Calculated properties

LDA gives Heusler Ru2MnSi (space group Fm-3m) a spin magnetic moment μ<sub>S</sub> on the manganese atom of 2.75 μB.
PBEsol predicts that O substituting for C (site 1 of 3) in Hf5TiC3N3 (space group P3m1) (1 in 9) has a substitutional energy of -3.79 eV.
r2SCAN+rVV10 predicts that Al<sub>2</sub>O<sub>12</sub>Si<sub>4</sub> (space group P-1, triclinic) has a Pugh's ductility index (B/G) of 1.40, a longitudinal speed of sound of 6.31 km/s, a S-wave velocity V<sub>S</sub> of 3.82 km/s, a mean acoustic wave velocity of 4.22 km/s, a Debye temperature θ<sub>D</sub> of 550 K and a minimal lattice thermal conductivity (k<sub>min</sub>) of 1.5 W m⁻¹ K⁻¹.
r²SCAN gives SrCuIn (space group C2/m) a formation energy of -0.31 eV per atom.
r2SCAN+rVV10 predicts that Cu<sub>3</sub>Sn(001) on a ThCl<sub>4</sub>(101) substrate has a shortest interfacial contact distance of 2.46 angstrom and an interface dipole (ID) of -0.643 eV.
r2SCAN+rVV10 predicts that NdS(100) on a LaYO<sub>3</sub>(100) substrate has a shortest interfacial contact distance of 2.34 angstrom and an interface dipole (ID) of 0.370 eV.
HSE06 predicts that tetragonal Ag<sub>2</sub>HgI<sub>4</sub> has a theoretical band gap of 2.20 eV. Measurements on Ag2HgI4 (I-4) find a band gap of 2.45 eV (nanostructure, diffuse reflectance).
r²SCAN gives BGeRh<sub>3</sub> (space group P4/mbm, tetragonal) an average interband dielectric loss factor ε″ over the 800–2500 nm band of 32.
r2SCAN + SOC gives C<sub>24</sub>H<sub>26</sub>N<sub>2</sub>O<sub>18</sub> (space group P-1, triclinic) a VB spin splitting of 0.00 meV, a valence-band linear Rashba/Dresselhaus spin-splitting coefficient of 0.00 eV Å, a conduction-band spin splitting Δ<sub>c</sub> of 0.00 meV and a conduction-band spin-splitting constant α of 0.00 eV Å.
r²SCAN predicts that a (201)-oriented surface of yttrium magnesium silicide Y<sub>2</sub>MgSi<sub>2</sub> (space group P4/mbm, tetragonal) (Si-terminated, with Y beneath) has a work function of 3.69 eV.
HSE06 predicts that ramsdellite MnO2 (space group Pnma) has a high-frequency relative permittivity of 7.11, an index of refraction (n) of 2.67, a refractive index anisotropy (Δn) of 0.666, an optical reflectivity at photon energies below E<sub>g</sub> of 0.207 and an α<sub>el</sub> of 4.79 Å³ per formula unit. As measured, MnO2 (pyrolusite, P42/mnm) has a refractive index of 2.4 (at 589 nm).
band alignment in G0W0 (on r2SCAN's bands) predicts that a (110)-oriented surface of magnesium tantalum oxide MgTaO<sub>4</sub> (space group P-1, triclinic) has a surface G₀W₀ ionisation potential (IP) of 8.01 eV and a surface G0W0 electron affinity of 2.41 eV.